DFT results

holmium oxychloride (P4/nmm), at 300 K by r2SCAN meta-GGA -> lattice thermal conductivity along the a axis within a single 100 nm grain 5.9 W/m·K, b-axis lattice thermal conductivity of a single 100 nm grain 5.9 W/m·K, κL ∥ c (within one 100 nm grain) 1.1 W/m·K
C21H14F2O2 (P-1) by r²SCAN+rVV10 -> effective mass of electrons 6.50 m_0
matlockite-type barium fluoroiodide (P4/nmm) by r²SCAN+rVV10 -> atomic volume 28.5 Å³ per atom [experiment: volume 28.74 Å³/atom (diffraction)]
C8H7NO2 (P2_1) by r²SCAN+rVV10 shifted to the HSE06 gap -> long-wavelength refractive index 1.89, clamped-ion dielectric permittivity ε(∞) 3.56, refractive index n (λ = 589 nm) 1.99, birefringence in the long-wavelength limit 0.503, birefringence Δn at 589 nm 0.612, reciprocal dispersive power 9.9
LaRhSn3 (P2/m) by r2SCAN meta-GGA -> spectral position of the reflectivity minimum 480 nm, reflectivity at the dip 43 %
Ba3YN3 (C2/m) by r2SCAN meta-GGA -> E_form -0.93 eV atom⁻¹
yttrium fluorosulfide (Pnma) by r2SCAN meta-GGA -> Y 4d electron count per atom (filled states) 1.4, VBM-referenced center of mass of the occupied Y 4d partial DOS -3.48 eV, S 3p electron count per atom (filled states) 4.8, VBM-referenced center of mass of the occupied S 3p partial DOS -1.27 eV, F 2p electron count per atom (filled states) 5.6, VBM-referenced center of mass of the occupied F 2p partial DOS -5.25 eV
SnTeSe (P1) by vdW-DF3-opt2 -> density of electronic states g(E) within roughly 0.4 eV on either side of the Fermi level 0.500 states/eV per atom
BaMgCu2 (R-3m), (11-20) slab, 9.0 Å film by SevenNet-l3i5 (machine-learned potential) -> specific surface energy 0.50 J m-2
phosphorus, substitutional oxygen dopant (O_P) in a sheet, 1 in 48 by GGA-PBEsol -> substitution energy -0.75 eV
ZrNiPtAl (F-43m) by r2SCAN meta-GGA -> 400–700 nm absorption cross section per volume of a sphere in water in the small-particle limit 14 μm²/μm³, 700–1350 nm absorption cross section per volume of a sphere in water in the small-particle limit 10 μm²/μm³
La2O2(O2) (Immm) by r2SCAN meta-GGA -> me* (DOS) 1.9 m_0, effective density of states at the conduction band edge at 300 K 6.5e+19 cm^-3, energy difference between the first and second conduction bands 1.09 eV, hole effective mass 1.8 m_0, hole DOS mass mdh 1.8 m_0, effective density of states for holes at T = 300 K 6.1e+19 cm^-3
lithium iron phosphate (Pnma) by r²SCAN+U -> me* (DOS) 3.9 m_0, effective density of states at the conduction band edge at 300 K 1.9e+20 cm^-3, energy offset of the next same-spin conduction band 0.00 eV, hole effective mass 48 m_0, hole DOS mass mdh 26 m_0, effective density of states for holes at T = 300 K 3.4e+21 cm^-3
Ti5VCrBi (R3m) by GGA-PBEsol -> magnetic moment 0.12 μB/atom
LaAu7Ga5 (Imm2) by r2SCAN meta-GGA -> g(EF) 0.24 per eV per atom
Sr2ZnScO5 (Cmc2_1) by r2SCAN meta-GGA -> average Bader volume of Sr 15.5 Å3, average Bader volume of Zn 9.9 Å3, average Bader volume of Sc 8.6 Å3, average Bader volume of O 14.0 Å3
C6H8Cu2Mo3N6O10 (P-1) by HSE06 hybrid DFT -> calculated band gap 2.71 eV
hexagonal delafossite YCuO2, substitutional chlorine impurity at the oxygen site (Cl_O) by r²SCAN with HSE06 band edges -> (0/1+) charge transition level above the VBM 2.54 eV, (0/1+) charge transition level below the CBM 1.41 eV, (1-/0) charge transition level above the VBM 2.73 eV, (1-/0) charge transition level below the CBM 1.21 eV
K3MnCr2Se6 (C2/m) by r2SCAN meta-GGA -> g(EF) 0.29 per eV per atom
SrPdO2 (Cmcm) by r²SCAN shifted to the HSE06 gap -> calculated E_onset − Eg 0.43 eV, optical absorption edge at 10 μm⁻¹ (direct transitions only) 3.92 eV, α_dir(589 nm) 0.00 per μm, maximum theoretical PV efficiency for a 0.5-micrometer-thick absorber (direct absorption only) 5.2 %
Sc5Au2Sb (I4/mcm) by r2SCAN meta-GGA -> number of interstitial electrons per formula unit 0.26
InCrVF6 (P312) by r²SCAN+U -> average Bader volume of In 30.9 Å3, average Bader volume of Cr 7.6 Å3, average Bader volume of V 10.9 Å3, average Bader volume of F 15.5 Å3
Na2AgYF6 (P2_1/c) by r2SCAN meta-GGA -> splitting of the top two valence bands 0.00 eV
TaPd2 (Immm) by r2SCAN meta-GGA -> bare conduction-electron plasma energy Ep 5.55 eV, minimum unscreened plasma energy over polarizations 3.81 eV, energy of the lowest-lying plasmon 10.47 eV, solar absorptivity of the opaque material 44 %, daylight transmittance of a 10 nm film 22 %, bandwidth of hyperbolic dispersion 0.00 eV
FrPrSe4 (P4/nbm) by r²SCAN+rVV10 shifted to the HSE06 gap -> long-wavelength refractive index 2.53, clamped-ion dielectric permittivity ε(∞) 6.38, refractive index n (λ = 589 nm) 2.80, birefringence in the long-wavelength limit 0.396, birefringence Δn at 589 nm 0.551, optical absorption edge at 1 μm⁻¹ (direct transitions only) 2.29 eV
AgCdGaSe3 (Cm) by HSE12 -> calculated band gap 1.15 eV
K2MoAs2O9 (P2_1/c) by r2SCAN meta-GGA -> first-order pressure coefficient of the electronic gap 27.7 meV/GPa, calculated volume deformation potential of the band gap aV -0.92 eV, calculated change in the smallest direct energy gap per unit volumetric strain -0.92 eV, modulus of hydrostatic compression 33.1 GPa
W2IrPt (P2/m), 4 + 4 superlattice by r2SCAN meta-GGA -> density of electronic states g(E) within roughly 0.4 eV on either side of the Fermi level 0.525 states/eV per atom
C18H12Dy2O14 (P-1) by r²SCAN+rVV10 -> O 2p electron count per atom (filled states) 4.7, VBM-referenced center of mass of the occupied O 2p partial DOS -3.32 eV
LaMgRh (Pnma) by r2SCAN meta-GGA -> N_5d(EF) of La in states/(eV·La atom) 0.71, N_4f(EF) of La in states/(eV·La atom) 0.082, N_4d(EF) of Rh in states/(eV·Rh atom) 0.22
Cs2HgSn3Se8 (P2_12_12_1) by B3LYP (remark: it relaxed far from the starting structure) -> calculated band gap 2.51 eV [experiment: band gap 1.96 eV (orthorhombic)]
NaSr2AlP3 (C2/m) by r2SCAN meta-GGA -> root-mean-square displacement of Na along one axis at 0 K 0.077 Å, root-mean-square displacement of Sr along one axis at 0 K 0.045 Å, root-mean-square displacement of Al along one axis at 0 K 0.052 Å, root-mean-square displacement of P along one axis at 0 K 0.054 Å